Computed values

formula  space group  system  functional  remark  result  expt.
tetragonal PtHfZr  P4/nmm  cell parameters taken from ZrTiPt  r2SCAN  without LO-TO splitting  maximum zone-center phonon frequency (no LO-TO splitting) 254 cm-1  -
BaP10  Cmc21  -  r2SCAN  -  maximum longitudinal piezoelectric stress coefficient 0.26 C/m²; maximum longitudinal piezoelectric strain coefficient 7.0 pC/N; max. piezo charge constant d (shear mode) 12.0 pC/N; hydrostatic piezoelectric strain coefficient (magnitude) 6.4 pC/N; maximum longitudinal g coefficient 68.8 mV m/N; maximum k_t² 1.5 %  -
monoclinic C3H6N7NaO2  C2/c  (11-2) surface, a half layer of Na2H6 termination above CH2NO2  r²SCAN+rVV10  -  energy of occupied surface states above the valence band maximum 0.11 eV; average surface stress (f_xx + f_yy)/2 (positive in tension) 0.3 N/m  -
MnRh4ZnGa2  P4/mmm  -  r²SCAN + spin-orbit coupling  -  orbital moment μ_L of Rh for b-axis magnetisation -0.007 Bohr magnetons; rhodium orbital moment m_orb for S ∥ c -0.004 Bohr magnetons  -
orthorhombic ZrFeKS3  Cmcm  -  HSE06  -  calculated E_g 0.0 eV  -
monoclinic TmSm2Tl3Se6  C2/m  -  r²SCAN+rVV10 shifted to the HSE06 gap  -  RI (long-wavelength limit) 2.74; electronic contribution to the dielectric constant 7.53; refractive index at 589 nm 3.01; long-wavelength birefringence 0.076; birefringence (λ = 589 nm) 0.098; E_onset (direct absorption, α = 1/μm) 2.75 eV  -
trigonal Mn3Hf  P3m1  -  r²SCAN+DMFT at 600 K with a fixed double counting, paramagnetic  -  DMFT gap in the paramagnetic phase 0.0 eV; largest unscreened (instantaneous) local moment along one axis within DMFT 3.77 Bohr magnetons; maximum persistent local magnetic moment along one axis in the paramagnetic state (DMFT) 3.60 Bohr magnetons  -
orthorhombic HfGd2S5  Pnma  -  r2SCAN  -  calculated min. direct gap 1.47 eV; calculated energy gap including spin-orbit interaction 1.44 eV  -
CsTl2UBr6  P21/c  -  r²SCAN+U  -  valence band edge splitting ΔE_v between spin channels 1.93 eV; absolute difference between majority- and minority-spin CBM energies 0.06 eV  -
monoclinic IrCuS2  P2_1/m  -  r2SCAN  -  C44 12.5 GPa; C55 13.1 GPa; C66 53.9 GPa; C15 1.8 GPa; C25 -1.9 GPa; C35 -0.2 GPa  -
monoclinic Al2AgLa2  C2/m  -  r2SCAN  -  La 5d partial density of states at the Fermi level per eV per La atom 0.81; La 4f partial density of states at the Fermi level per eV per La atom 0.097; Ag 4d partial density of states at the Fermi level per eV per Ag atom 0.044; Al 3p partial density of states at the Fermi level per eV per Al atom 0.26  -
rhombohedral Au2RhCa4  R-3m  -  r2SCAN  -  imaginary dielectric function ε_2 (interband only) at 0.5 eV 60; imaginary dielectric function ε_2 (interband only) at 0.75 eV 66; imaginary dielectric function ε_2 (interband only) at 1 eV 46; imaginary dielectric function ε_2 (interband only) at 1.25 eV 18; imaginary dielectric function ε_2 (interband only) at 1.5 eV 13; imaginary dielectric function ε_2 (interband only) at 2 eV 15  -
tetragonal CoNb4Zr  P4/mmm  -  HSE06  -  enthalpy of formation 0.2 eV atom⁻¹  -
monoclinic Ga2InAs3  Cc  As(Ga), crystallographic site 4a located at 0.0, 0.42, -0.0  r²SCAN+rVV10 with HSE06 band edges  -  unpaired electron number in the q = +2 state 0.00; unpaired electron number in the q = +1 state 1; unpaired electron number in the q = 0 state 0.00  -
monoclinic CrBaF6  C2/m  -  r²SCAN+U  -  volume per atom 14 Å³/atom  CrBaF6 (R-3m): volume = 13.83 Å³/atom (diffraction)
tetragonal CuLaOS  P4/nmm  electrons in the conduction band  HSE06 + spin-orbit coupling  -  (S²σ/τ)_max at T = 600 K subject to abs(S) ≥ 100 μV/K 13 ×10¹⁰ W/(m K² s)  -
monoclinic Cu4GeS4  P2_1/c  -  r2SCAN  -  effective mass of electrons 0.19 m_0  -
ZrTaNb  Imma  -  r2SCAN  -  zirconium electric field gradient (V_zz) 1.56 ×10²¹ V/m²; η_Q(Zr) 0.15; absolute value of eQV_zz/h at the zirconium nucleus 6.65 MHz; highest pure quadrupole resonance frequency of zirconium 1.99 MHz; tantalum electric field gradient (V_zz) -13.5 ×10²¹ V/m²; η_Q(Ta) 0.01  -
monoclinic TiCrAgS4  Cm  -  r²SCAN and PBEsol+U  -  static dielectric constant ε_0 61  -
orthorhombic CoNi6Ru5  Immm  -  PBEsol+DMFT  -  max. long-lived d moment (PM state) 0.877 Bohr magnetons; max. d-shell μ_inst 1.673 Bohr magnetons; effective mass enhancement 1.597  -
4H-Ge  P6_3/mmc  at T = 300 K  r2SCAN  -  median mean free path of heat-carrying phonons 230 nm; median v_g (heat carriers) 2.8 km/s; median relaxation time of heat-carrying phonons 94 ps  -
trigonal Ga2Ir2MgCa  P-3m1  -  r2SCAN  -  mean Bader atomic volume of calcium 14.1 Å³; mean Bader atomic volume of magnesium 5.2 Å³; mean Bader atomic volume of iridium 28.1 Å³; mean Bader atomic volume of gallium 17.1 Å³  -
tetragonal PtRu4Nb3  I4/mmm  -  PBEsol  -  incompressibility 261 GPa  -
tetragonal ZrScN2  P4/mmm  Rh at infinite dilution  PBEsol  -  solution enthalpy ΔH_sol of rhodium 2.54 eV; solution enthalpy ΔH_sol of Rh at the solid solubility limit 2.73 eV; ΔV per Rh atom -0.2 Å³  -
tetragonal GaCu3Sr  I4mm  -  MACE-MPA-0 (machine-learned potential)  -  modulus of rigidity (Hill average) 14.32 GPa; Young's modulus (Voigt–Reuss–Hill average) 39.45 GPa; C11 92.39 GPa; C12 19.86 GPa; C13 47.66 GPa; C33 66.17 GPa  -
orthorhombic TiTaSi2  Amm2  -  HSE06  -  transverse elastic wave velocity in the polycrystal 3.596 km/s; elastic Debye temperature θ_D 485.4 K  -
orthorhombic ZnAgRbSe2  Cmme  -  r²SCAN + spin-orbit coupling  -  valence-band spin-splitting energy 0.00 meV; valence-band spin-splitting constant 0.00 eV Å; spin-orbit-induced spin splitting in the conduction band 0.00 meV; CB spin-splitting coefficient α 0.00 eV Å  -
trigonal ScSiS3  P-31m  -  PET-OMAD-S+D3(BJ) (machine-learned potential)  -  modulus of rigidity (Hill average) 24.13 GPa; Young's modulus (Voigt–Reuss–Hill average) 60.13 GPa; C11 123.3 GPa; C12 30.23 GPa; C13 12.35 GPa; C33 45.40 GPa  -
trigonal HgB2C8N8  P-3m1  at 0.5 GPa  HSE06+D3  doubtful  direction-averaged hole mass m_h (harmonic mean) 3.061 m_0  -
o-HfO2  Pca2_1  Ce(Hf)  r²SCAN with HSE06 band edges  further charges may be stable  zero-phonon line for hole capture in charge state -1 3.68 eV; relaxation energy for hole capture in charge state -1 0.91 eV; average vibrational quantum for hole capture by a center of charge -1 74 meV; PL peak position for radiative hole capture by the -1 charge state 2.78 eV  -
triclinic Bi4Ba8O17  P1  -  r2SCAN  signs depend on the cell's orientation  piezoelectric coefficient e11 -0.09 C/m²; piezoelectric coefficient e12 0.22 C/m²; piezoelectric coefficient e13 0.00 C/m²; piezoelectric coefficient e14 -0.02 C/m²; piezoelectric coefficient e15 0.00 C/m²; piezoelectric coefficient e16 0.02 C/m²  -
alpha-CaB2H8  Fddd  electrons in the conduction band  HSE06 + spin-orbit coupling  -  (PF/τ)_max (300 K) 3.6 ×10¹⁰ W/(m K² s); (PF/τ)_max (600 K) 9.9 ×10¹⁰ W/(m K² s); (PF/τ)_max (900 K) 17 ×10¹⁰ W/(m K² s)  -